Calculated properties

With DFT (PBE), we obtain for hexagonal ZrNiSi (zirconium nickel silicide) (P6̄2m) a volume of 15.1 Å³ per atom.
With DFT (PBE), we obtain for tetragonal La₃Cr₂N₆ (lanthanum chromium nitride) (I4/mmm) (no spin) a volume of 13.5 Å³ per atom.
Calculations on monoclinic MgY₄Se₃S₄ (Cm) with r2SCAN meta-GGA yield a volume of 26.1 Å³ per atom.
Calculations on rhombohedral Ni₃NaGeS₂ (R3̄m) with r²SCAN+rVV10 yield a volume of 16.5 Å³ per atom.
With DFT-LDA, we obtain for rhombohedral LiBiSe₂ (lithium bismuth selenide) (R3̄m) a volume of 22.7 Å³ per atom.
Calculations on rhombohedral Li₆BN₃ (R3̄) with r2SCAN meta-GGA yield a volume of 8.8 Å³ per atom.
Calculations on hexagonal SrPb₂Cl₆ (strontium lead chloride) (P6̄2m) with vdW-DF-cx yield a volume of 24.8 Å³ per atom.
Calculations on wurtzite HgSe (P6₃mc) with DFT (PBEsol) yield a volume of 29.0 Å³ per atom. Experimentally, HgSe (F-43m) has a volume of 28.07 Å³/atom (diffraction).
With r2SCAN meta-GGA, we obtain for cubic YAuSb (yttrium gold antimonide) (F4̄3m) a volume of 25.9 Å³ per atom.
Calculations on triclinic KP₈ (potassium phosphide) (P1) with r2SCAN meta-GGA yield a volume of 27.6 Å³ per atom.
Calculations on MnP-type PdSi with PET-OMAD-S (machine-learned potential) yield a volume of 14.5 Å³ per atom. In the lab, it shows a volume of 14.51 Å³/atom (diffraction).
Calculations on NaMgPd2Sb2 (P-4m2) with r2SCAN meta-GGA yield a volume of 21.4 Å³ per atom.